[HSE06] Mo4Mn5CrCo2 (C2/m): calculated bandgap = 0.00 eV
[HSE06] BiCdO2I (P2_1/m): calculated bandgap = 3.09 eV; vs experiment: BiCdO2I (alloy, I4/mmm): band gap = 2.52 eV (nanostructure, optical absorption edge)
[HISS+SOC] Ta2RuPt (001) (C2/m), film thickness 9.7 Å: calculated bandgap = 0.00 eV
[B3LYP] orthorhombic copper cadmium germanium sulfide, r2SCAN-optimized structure: calculated bandgap = 1.93 eV; vs experiment: band gap = 2.05 eV (orthorhombic)